Simulation summary

crystal, symmetry, case, experimental value, functional, remark, result
Ru4AuAl5, No. 123, -, -, r2SCAN meta-GGA, -, energy above hull 39 meV/atom; cohesive energy 5.35 eV/atom; states at Fermi level 0.54 per eV per atom; unenhanced Sommerfeld coefficient 12.7 mJ/(mol K²); density 8.90 g/cm³; formation energy with spin-orbit coupling -0.695 eV/atom
Ni5Cu, No. 65, -, -, r2SCAN meta-GGA, -, energy above hull 40 meV/atom; cohesive energy 4.49 eV/atom; states at Fermi level 1.18 per eV per atom; unenhanced Sommerfeld coefficient 16.74 mJ/(mol K²); density 9.28 g/cm³
Ni6O7, No. 2, -, -, r²SCAN+U, -, vibrational entropy (50 K) 6 J/(mol K); vibrational entropy (100 K) 40 J/(mol K); vibrational entropy (200 K) 138 J/(mol K); vibrational entropy (298 K) 229 J/(mol K); vibrational entropy (600 K) 426 J/(mol K); vibrational entropy (1000 K) 585 J/(mol K)
stannite-type Cu2CdSiTe4, -, -, -, DFT (PBEsol), -, lowest optical phonon at the zone centre (negative if imaginary) 39.92 cm⁻¹; mean linear thermal expansion coefficient at 300 K 7.446 10⁻⁶/K; mean Grüneisen parameter at 300 K 0.866; heat capacity at constant pressure at 300 K 190.96 J/(mol K); entropy at 298.15 K 324.40 J/(mol K)
AuRhO2, No. 194, -, -, r2SCAN meta-GGA, -, vibrational entropy (50 K) 9.6 J/(mol K); vibrational entropy (100 K) 27.6 J/(mol K); vibrational entropy (200 K) 59.6 J/(mol K); vibrational entropy (298 K) 86.4 J/(mol K); vibrational entropy (600 K) 146.4 J/(mol K); vibrational entropy (1000 K) 194.8 J/(mol K)
Co2Si3Ge, No. 224, -, -, PET-OMAD-S (machine-learned potential), -, mean linear thermal expansion coefficient at 300 K 13.71 10⁻⁶/K; mean Grüneisen parameter at 300 K 2.358; heat capacity at constant pressure at 300 K 134.10 J/(mol K); entropy at 298.15 K 134.46 J/(mol K)
LiBa2AlS4, P21/m, -, -, r²SCAN+rVV10, -, isochoric heat capacity (50 K) 55.2 J/(mol K); isochoric heat capacity (100 K) 108.8 J/(mol K); isochoric heat capacity (200 K) 160.0 J/(mol K); isochoric heat capacity (298 K) 179.2 J/(mol K); isochoric heat capacity (600 K) 193.6 J/(mol K); isochoric heat capacity (1000 K) 197.6 J/(mol K)
TiP, Fm-3m, -, -, PBEsol+DMFT, -, electronic heat capacity coefficient γ 3.662 mJ/(mol K²)
ScMn2B6, No. 71, with the lattice vectors of YMn2B6, -, PBEsol+DMFT, -, electronic heat capacity coefficient γ 25.335 mJ/(mol K²)
FeB-type TiSi, -, strained +1.5% in shear between [010] and [001], -, PBEsol+DMFT, -, electronic heat capacity coefficient γ 1.336 mJ/(mol K²)
glassy Hf0.6W0.4O2.4, -, -, -, r²SCAN+rVV10, a learned potential made the glass; the cells have voids, vibrational entropy at 300 K 2.53 k_B per atom; zero-point energy 71.4 meV/atom
Rh2AlSi2, No. 164, -, -, r2SCAN meta-GGA, -, energy above hull 84 meV/atom; cohesive energy 5.49 eV/atom; states at Fermi level 0.25 per eV per atom; unenhanced Sommerfeld coefficient 3.00 mJ/(mol K²); density 6.68 g/cm³
Hg2Ge2As3P, No. 5, -, -, r²SCAN+rVV10, -, vibrational entropy (50 K) 60.8 J/(mol K); vibrational entropy (100 K) 129.6 J/(mol K); vibrational entropy (200 K) 234.4 J/(mol K); vibrational entropy (298 K) 306.4 J/(mol K); vibrational entropy (600 K) 440.8 J/(mol K); vibrational entropy (1000 K) 541.6 J/(mol K)
LaRh2Zn2B, No. 123, -, -, r2SCAN meta-GGA, -, energy above hull 50 meV/atom; cohesive energy 4.62 eV/atom; states at Fermi level 0.25 per eV per atom; unenhanced Sommerfeld coefficient 3.48 mJ/(mol K²); density 8.21 g/cm³
Ba3Ag4Ga4, No. 71, -, -, r2SCAN meta-GGA, -, energy above hull 89 meV/atom; cohesive energy 2.94 eV/atom; states at Fermi level 0.65 per eV per atom; unenhanced Sommerfeld coefficient 16.9 mJ/(mol K²); density 6.33 g/cm³
LiAcPd2Ge2, No. 164, -, -, r2SCAN meta-GGA, -, energy above hull 0.0 meV/atom; cohesive energy 4.30 eV/atom; states at Fermi level 0.40 per eV per atom; unenhanced Sommerfeld coefficient 5.58 mJ/(mol K²); density 8.34 g/cm³; formation energy with spin-orbit coupling -0.791 eV/atom
Ti2Co, No. 227, "j: 0.0, double counting: fixed, bands: pbesol, kelvin: 600", "Ti2Co (Fd-3m): band gap = 0 eV (a metal, no gap), Sommerfeld coefficient = 5.85 mJ/(mol K²) (by heat capacity, on a single crystal)", "PBEsol+DMFT at 600 K with J = 0 eV and a fixed double counting, paramagnetic", -, "paramagnet's gap by DMFT 0.0 eV; mass enhancement by DMFT 1.18; electronic heat capacity coefficient γ by DMFT, per formula unit 11.0 mJ/(mol K²); paramagnet's largest lasting local moment along one axis by DMFT 0.10 μB; largest instantaneous local moment along one axis by DMFT 1.50 μB"
Sc5SbS4, No. 71, -, -, r2SCAN meta-GGA, -, energy above hull 81 meV/atom; cohesive energy 5.30 eV/atom; states at Fermi level 0.50 per eV per atom; unenhanced Sommerfeld coefficient 11.7 mJ/(mol K²); density 4.10 g/cm³; formation energy with spin-orbit coupling -1.846 eV/atom
SrMg2Sb2, No. 164, -, -, r²SCAN+rVV10, -, vibrational entropy (50 K) 23.5 J/(mol K); vibrational entropy (100 K) 69.0 J/(mol K); vibrational entropy (200 K) 138.5 J/(mol K); vibrational entropy (298 K) 184.5 J/(mol K); vibrational entropy (600 K) 269.5 J/(mol K); vibrational entropy (1000 K) 332.5 J/(mol K)
V, Im-3m, started as R-3m, "linear thermal expansion coefficient = 8.4 10⁻⁶/K (298 K, CRC Handbook value), Grüneisen parameter = 1.3, heat capacity = 25 J/(mol K) (bcc), standard entropy = 28.9 J/(mol K) (298.15 K, evaluated compilation)", DFT (PBEsol), -, mean linear thermal expansion coefficient at 300 K 8.061 10⁻⁶/K; mean Grüneisen parameter at 300 K 1.536; heat capacity at constant pressure at 300 K 24.59 J/(mol K); entropy at 298.15 K 29.98 J/(mol K)
Ti10Ge3Sb3, No. 189, -, -, r2SCAN meta-GGA, -, energy above hull 59 meV/atom; cohesive energy 4.75 eV/atom; states at Fermi level 0.70 per eV per atom; unenhanced Sommerfeld coefficient 26.2 mJ/(mol K²); density 6.33 g/cm³; formation energy with spin-orbit coupling -0.621 eV/atom
green phase BaY2CuO5, -, -, "standard entropy = 209.4 J/(mol K) (orthorhombic Pnma, ceramic, 298 K, integration of measured heat capacity)", r2SCAN meta-GGA, -, vibrational entropy (50 K) 14.4 J/(mol K); vibrational entropy (100 K) 53.1 J/(mol K); vibrational entropy (200 K) 138.6 J/(mol K); vibrational entropy (298 K) 207.0 J/(mol K); vibrational entropy (600 K) 349.2 J/(mol K); vibrational entropy (1000 K) 460.8 J/(mol K)
rocksalt NbC, -, strained +1.8% in shear between [110] and [001], unstrained NbC (Fm-3m): Sommerfeld coefficient = 2.6 mJ/(mol K²) (low-temperature specific heat), PBEsol+DMFT, -, electronic heat capacity coefficient γ 1.850 mJ/(mol K²)
Sc6RhIr5, Cmmm, -, -, r2SCAN meta-GGA, -, energy above hull 2 meV/atom; cohesive energy 6.55 eV/atom; states at Fermi level 0.21 per eV per atom; unenhanced Sommerfeld coefficient 6.1 mJ/(mol K²); density 11.15 g/cm³; formation energy with spin-orbit coupling -1.100 eV/atom